Compound	Space group	System	Functional	Remark	Calculated band gap [eV]	measured
cadmium telluride	-	after r2SCAN+rVV10 structural relaxation	PBE0	-	2.17	band gap = 1.5 eV (zinc blende)
InAl6P4Sb3	Cm	-	TASK	-	1.08	-
CsCaHfF7	Cmcm	-	hybrid DFT (HSE06)	-	8.91	-
BaNi2(AsO4)2	R-3	-	r2SCAN+U	-	3.78	-
SiN2	Pa-3	-	hybrid DFT (HSE06)	-	6.76	-
TeSeO4	C2	-	B1WC	-	3.13	-
AgH2OCl	Pmma	(001) biaxial strain, ε = -2%	DFT (LDA)	-	1.42	-
Cs3Cu2I5	Pnma	-	BEEF-vdW	-	2.40	optical gap = 4.25 eV (as the lowest-energy peak, at 10 K, by photoluminescence excitation spectroscopy, on a single crystal)
RbNd2CuSeS3	Cmcm	-	hybrid DFT (HSE06)	4f levels left out	1.56	-
Pb4GeTeS4	R3m	-	hybrid DFT (HSE06)	-	0.88	-
lanthanum cobaltite	C2/c	-	hybrid DFT (HSE06)	-	3.64	LaCoO3 (R-3c): band gap = 0.3 eV
PbZr23Sn8O64	P-42m	-	DFT (r2SCAN)	-	2.84	-